First-principles data

DFT-r2SCAN run on Cu₇In₃ alloyed with Ni at 6 of 28 Cu positions and Ga at 2 of 12 In positions finished: (V_compound − V_elements)/V_elements = -10.2 %, ΔHf = -0.0793 eV/atom, energy above competing phases = 0.031 eV/atom
r2SCAN+rVV10 run on C₄H₃AgN₂O (P2₁/c, No. 14) finished: isochoric heat capacity CV at T = 50 K = 34 J/(mol K), isochoric heat capacity CV at T = 100 K = 62 J/(mol K), isochoric heat capacity CV at T = 200 K = 92 J/(mol K), isochoric heat capacity CV at T = 298 K = 120 J/(mol K), isochoric heat capacity CV at T = 600 K = 185 J/(mol K), isochoric heat capacity CV at T = 1000 K = 226 J/(mol K)
PBEsol+DMFT run on TiNbCo₄ (P4₁22, No. 91) finished: γ = 38.658 mJ/(mol K²)
DFT-r2SCAN run on Ag3In with Pt on 2 of 15 Ag sites and Ga on 1 of 5 In sites (remark: it fails the test of stability) finished: (V_compound − V_elements)/V_elements = -6.19 %, ΔHf = -0.1015 eV/atom, energy above competing phases = 0.091 eV/atom
DFT-r2SCAN run on BaCa₂Ag₆ (P6/mmm, No. 191) finished: hull distance = 53 meV/atom, atomisation energy per atom = 2.83 eV per atom, density of states at the Fermi energy = 0.40 per eV per atom, Sommerfeld parameter γ from the bare DOS at EF = 8.55 mJ/(mol K²), density ρ = 6.29 g/cm³
DFT-r2SCAN run on PdPt2Zn8 (Immm) finished: hull distance = 27 meV/atom, atomisation energy per atom = 2.89 eV per atom, density of states at the Fermi energy = 0.26 per eV per atom, Sommerfeld parameter γ from the bare DOS at EF = 6.8 mJ/(mol K²), density ρ = 10.57 g/cm³, energy of formation including the spin-orbit interaction = -0.403 eV per atom
DFT-r2SCAN run on CuAu₂Sn₄ (C2/m, No. 12) finished: hull distance = 41 meV/atom, atomisation energy per atom = 3.44 eV per atom, density of states at the Fermi energy = 0.37 per eV per atom, Sommerfeld parameter γ from the bare DOS at EF = 6.16 mJ/(mol K²), density ρ = 9.75 g/cm³, energy of formation including the spin-orbit interaction = -0.053 eV per atom
r2SCAN, harmonic run on BaCuInS3 (Cmcm) finished: upper-to-lower edge frequency ratio of the lowest phonon band gap (r2SCAN, 1 if no gap) = 1, DFT-r2SCAN zero point energy = 28.8 meV/atom, lattice vibrational entropy (r2SCAN, T = 298 K) = 220.8 J/(mol K)
PBEsol+DMFT run on CoPt (P3̄m1, No. 164), in the unit cell of CoNi finished: γ = 20.48 mJ/(mol K²)
DFT-r2SCAN run on AuPb₃ (I4̄2m, No. 121) finished: hull distance = 1 meV/atom, atomisation energy per atom = 3.03 eV per atom, density of states at the Fermi energy = 0.45 per eV per atom, Sommerfeld parameter γ from the bare DOS at EF = 4.20 mJ/(mol K²), density ρ = 12.36 g/cm³, energy of formation including the spin-orbit interaction = -0.045 eV per atom [measured: density 12.8 g/cm³ (tetragonal), formation enthalpy -6.41 kJ/mol, or -0.0166 eV per atom (at 298 K, by solution calorimetry in liquid lead)]
DFT-r2SCAN run on VWMo (I4mm, No. 107) finished: hull distance = 0.0 meV/atom, atomisation energy per atom = 6.21 eV per atom, density of states at the Fermi energy = 0.38 per eV per atom, Sommerfeld parameter γ from the bare DOS at EF = 2.70 mJ/(mol K²), density ρ = 12.33 g/cm³, energy of formation including the spin-orbit interaction = -0.108 eV per atom
DFT-r2SCAN run on ZnIn₂O₄ (Pnma, No. 62) finished: phonon entropy at 50 K = 12.6 J/(mol K), phonon entropy at 100 K = 43.4 J/(mol K), phonon entropy at 200 K = 104.3 J/(mol K), phonon entropy at 298 K = 155.4 J/(mol K), phonon entropy at 600 K = 262.5 J/(mol K), phonon entropy at 1000 K = 348.6 J/(mol K)
PBEsol+DMFT run on CrFeCoRu (I4̄m2, No. 119), 1:1 superlattice finished: γ = 22.988 mJ/(mol K²)
DFT-r2SCAN run on Zr₆NbZn (Fmmm, No. 69) finished: hull distance = 124 meV/atom, atomisation energy per atom = 5.21 eV per atom, density of states at the Fermi energy = 1.07 per eV per atom, Sommerfeld parameter γ from the bare DOS at EF = 20.08 mJ/(mol K²), density ρ = 6.88 g/cm³
DFT-r2SCAN run on Zr₃Pd₃Zn₂Al (Amm2, No. 38) finished: hull distance = 0.0 meV/atom, atomisation energy per atom = 4.66 eV per atom, density of states at the Fermi energy = 0.63 per eV per atom, Sommerfeld parameter γ from the bare DOS at EF = 13.32 mJ/(mol K²), density ρ = 7.97 g/cm³
DFT-r2SCAN run on Ni₃VTe₄ (P4̄3m, No. 215) finished: hull distance = 57 meV/atom, atomisation energy per atom = 3.72 eV per atom, density of states at the Fermi energy = 0.50 per eV per atom, Sommerfeld parameter γ from the bare DOS at EF = 9.44 mJ/(mol K²), density ρ = 6.57 g/cm³, energy of formation including the spin-orbit interaction = -0.250 eV per atom
r2SCAN+rVV10 run on glassy Ge₀.₁₂As₀.₁₅Te₀.₁Se₀.₆₃ (remark: a learned potential made the glass) finished: vibrational entropy (300 K) = 5.12 k_B per atom, E_ZPE = 25.9 meV/atom
DFT-r2SCAN run on ErPtGa (Pnma, No. 62) (remark: 4f levels left out) finished: hull distance = 0.0 meV/atom, density of states at the Fermi energy = 0.46 per eV per atom, Sommerfeld parameter γ from the bare DOS at EF = 3.27 mJ/(mol K²), density ρ = 12.64 g/cm³, energy of formation including the spin-orbit interaction = -1.218 eV per atom
DFT-r2SCAN run on CaRuIn₄ (Cmcm, No. 63) finished: hull distance = 123 meV/atom, atomisation energy per atom = 3.28 eV per atom, density of states at the Fermi energy = 0.64 per eV per atom, Sommerfeld parameter γ from the bare DOS at EF = 9.06 mJ/(mol K²), density ρ = 7.10 g/cm³
DFT-r2SCAN run on TlNiIO₆ (P312, No. 149) finished: hull distance = 0.0 meV/atom, atomisation energy per atom = 3.44 eV per atom, density of states at the Fermi energy = 0.07 per eV per atom, Sommerfeld parameter γ from the bare DOS at EF = 1.44 mJ/(mol K²), density ρ = 7.41 g/cm³, energy of formation including the spin-orbit interaction = -0.638 eV per atom
DFT-r2SCAN run on Mg₄Pd₂Zn₃ (P3̄m1, No. 164) finished: hull distance = 79 meV/atom, atomisation energy per atom = 2.53 eV per atom, density of states at the Fermi energy = 0.27 per eV per atom, Sommerfeld parameter γ from the bare DOS at EF = 5.85 mJ/(mol K²), density ρ = 5.77 g/cm³
PBEsol+DMFT run on CuAl2-type Ta₂Ni finished: γ = 7.956 mJ/(mol K²)
r2SCAN+rVV10 run on beta-BeI₂ finished: isochoric heat capacity CV at T = 50 K = 33.0 J/(mol K), isochoric heat capacity CV at T = 100 K = 46.5 J/(mol K), isochoric heat capacity CV at T = 200 K = 60.3 J/(mol K), isochoric heat capacity CV at T = 298 K = 66.9 J/(mol K), isochoric heat capacity CV at T = 600 K = 72.6 J/(mol K), isochoric heat capacity CV at T = 1000 K = 74.1 J/(mol K) [measured: BeI2 (phase not stated): heat capacity 71.1 J/(mol K) (298 K)]
PBEsol+DMFT run on Hf₃Fe₂Cu (P4/mmm, No. 123) finished: γ = 7.962 mJ/(mol K²)
DFT-r2SCAN run on Sc3Ti (Imm2) finished: hull distance = 60 meV/atom, atomisation energy per atom = 4.13 eV per atom, density of states at the Fermi energy = 0.30 per eV per atom, Sommerfeld parameter γ from the bare DOS at EF = 2.80 mJ/(mol K²), density ρ = 3.29 g/cm³
DFT-r2SCAN run on Ba₅CaGa₄ (C2/m, No. 12) finished: hull distance = 57 meV/atom, atomisation energy per atom = 2.72 eV per atom, density of states at the Fermi energy = 0.28 per eV per atom, Sommerfeld parameter γ from the bare DOS at EF = 6.6 mJ/(mol K²), density ρ = 4.11 g/cm³
DFT-r2SCAN run on Y₄CuSeS₂ (P2/m, No. 10) finished: hull distance = 43 meV/atom, atomisation energy per atom = 5.28 eV per atom, density of states at the Fermi energy = 0.60 per eV per atom, Sommerfeld parameter γ from the bare DOS at EF = 11.36 mJ/(mol K²), density ρ = 5.21 g/cm³
PBEsol+DMFT at 600 K with a fixed double counting run on FeAlSi (Fdd2, No. 43) finished: share of the density of states projected onto magnetic ions at the poorer gap edge in dynamical mean-field theory (0 if there is no gap or a wide band sets it) = 0.00 %, electronic heat capacity coefficient by DMFT = 13.8 mJ/(mol K²)
PBEsol+DMFT run on CoPtNiAl (R3m), (11-20) surface, 5.4 Å film finished: γ = 62.92 mJ/(mol K²)
r2SCAN+rVV10 run on La₄BiSe₃ (Pmmm, No. 47) finished: hull distance = 36 meV/atom, atomisation energy per atom = 5.44 eV per atom, density of states at the Fermi energy = 0.56 per eV per atom, Sommerfeld parameter γ from the bare DOS at EF = 10.56 mJ/(mol K²), density ρ = 6.88 g/cm³, energy of formation including the spin-orbit interaction = -1.993 eV per atom
r2SCAN+rVV10 run on Tl₂CdGeTe₄ (I4̄2m, No. 121) finished: phonon entropy at 50 K = 112.8 J/(mol K), phonon entropy at 100 K = 216.8 J/(mol K), phonon entropy at 200 K = 342.4 J/(mol K), phonon entropy at 298 K = 419.2 J/(mol K), phonon entropy at 600 K = 557.6 J/(mol K), phonon entropy at 1000 K = 659.2 J/(mol K)
DFT-r2SCAN run on Y₃Pd₂Ag₃ (P6̄2m, No. 189) finished: hull distance = 11 meV/atom, atomisation energy per atom = 4.23 eV per atom, density of states at the Fermi energy = 0.69 per eV per atom, Sommerfeld parameter γ from the bare DOS at EF = 13.04 mJ/(mol K²), density ρ = 7.66 g/cm³